Simulation summary

When MnO (Fm-3m) is measured, the standard entropy is 14.3 cal/(mol K) (298 K, nonstoichiometric compound) and the heat capacity is 45.44 J/(mol K) (manganosite, 298 K). According to harmonic phonons (r2SCAN+U, with PBEsol+U's Born charges), rock-salt MnO (Fm-3m, no. 225) has a first phononic bandgap edge ratio f<sub>upper</sub>/f<sub>lower</sub> from r2SCAN+U (1 when there is no gap) of 1, a phonon zero-point energy E<sub>ZP</sub> from r2SCAN with a Hubbard U correction of 49.6 meV atom⁻¹, a vibrational contribution to the entropy at T = 298 K from r2SCAN with a Hubbard U correction of 46.0 J/(mol K) and a phonon heat capacity at 298 K in the harmonic approximation (r2SCAN+U) of 42.8 J/(mol K). At the harmonic phonons (r2SCAN+U, with PBEsol+U's Born charges) level, elpasolite CeCs<sub>2</sub>F<sub>6</sub>Na shows a first phononic bandgap edge ratio f<sub>upper</sub>/f<sub>lower</sub> from r2SCAN+U (1 when there is no gap) of 1.38, a phonon zero-point energy E<sub>ZP</sub> from r2SCAN with a Hubbard U correction of 30.8 meV atom⁻¹, a vibrational contribution to the entropy at T = 298 K from r2SCAN with a Hubbard U correction of 377 J/(mol K) and a phonon heat capacity at 298 K in the harmonic approximation (r2SCAN+U) of 232 J/(mol K). As measured, LiCoO2 (R-3m) has a standard entropy of 52.44 J/(mol K) (298.15 K, adiabatic calorimetry). According to r2SCAN+U, harmonic, layered lithium cobalt oxide (LiCoO2) has a first phononic bandgap edge ratio f<sub>upper</sub>/f<sub>lower</sub> from r2SCAN+U (1 when there is no gap) of 1, a phonon zero-point energy E<sub>ZP</sub> from r2SCAN with a Hubbard U correction of 80.8 meV atom⁻¹ and a vibrational contribution to the entropy at T = 298 K from r2SCAN with a Hubbard U correction of 50.0 J/(mol K). According to harmonic phonons (r2SCAN+U+rVV10, with PBEsol+U's Born charges), monoclinic potassium manganese oxide (KMnO2) (C2/m, no. 12) has a first phononic bandgap edge ratio f<sub>upper</sub>/f<sub>lower</sub> from r2SCAN+U (1 when there is no gap) of 1, a phonon zero-point energy E<sub>ZP</sub> from r2SCAN with a Hubbard U correction of 58.1 meV atom⁻¹, a vibrational contribution to the entropy at T = 298 K from r2SCAN with a Hubbard U correction of 86.8 J/(mol K) and a phonon heat capacity at 298 K in the harmonic approximation (r2SCAN+U) of 80.8 J/(mol K). According to harmonic phonons (r2SCAN+U, with PBEsol+U's Born charges), F<sub>6</sub>Li<sub>3</sub>Mo (P-3c1, no. 165) has a first phononic bandgap edge ratio f<sub>upper</sub>/f<sub>lower</sub> from r2SCAN+U (1 when there is no gap) of 1, a phonon zero-point energy E<sub>ZP</sub> from r2SCAN with a Hubbard U correction of 57.3 meV atom⁻¹, a vibrational contribution to the entropy at T = 298 K from r2SCAN with a Hubbard U correction of 207 J/(mol K) and a phonon heat capacity at 298 K in the harmonic approximation (r2SCAN+U) of 204 J/(mol K). According to harmonic phonons (r2SCAN+U, with PBEsol+U's Born charges), MnNi<sub>3</sub>O<sub>4</sub> (Cmmm, no. 65) has a first phononic bandgap edge ratio f<sub>upper</sub>/f<sub>lower</sub> from r2SCAN+U (1 when there is no gap) of 1, a phonon zero-point energy E<sub>ZP</sub> from r2SCAN with a Hubbard U correction of 57.6 meV atom⁻¹, a vibrational contribution to the entropy at T = 298 K from r2SCAN with a Hubbard U correction of 156.8 J/(mol K) and a phonon heat capacity at 298 K in the harmonic approximation (r2SCAN+U) of 164.0 J/(mol K). In the lab, F2Mn (P42/mnm) shows a standard entropy of 22.05 cal/(mol K) (298.15 K, calorimetry) and a heat capacity of 16.24 cal/(mol K) (298 K). At the harmonic phonons (r2SCAN+U, with PBEsol+U's Born charges) level, rutile-type F<sub>2</sub>Mn shows a first phononic bandgap edge ratio f<sub>upper</sub>/f<sub>lower</sub> from r2SCAN+U (1 when there is no gap) of 1, a phonon zero-point energy E<sub>ZP</sub> from r2SCAN with a Hubbard U correction of 44.6 meV atom⁻¹, a vibrational contribution to the entropy at T = 298 K from r2SCAN with a Hubbard U correction of 79.2 J/(mol K) and a phonon heat capacity at 298 K in the harmonic approximation (r2SCAN+U) of 65.7 J/(mol K). According to r2SCAN+U, harmonic, FeLi<sub>2</sub>Ni<sub>5</sub>O<sub>8</sub> (Cmmm, no. 65) has a first phononic bandgap edge ratio f<sub>upper</sub>/f<sub>lower</sub> from r2SCAN+U (1 when there is no gap) of 1, a phonon zero-point energy E<sub>ZP</sub> from r2SCAN with a Hubbard U correction of 62.2 meV atom⁻¹ and a vibrational contribution to the entropy at T = 298 K from r2SCAN with a Hubbard U correction of 285 J/(mol K).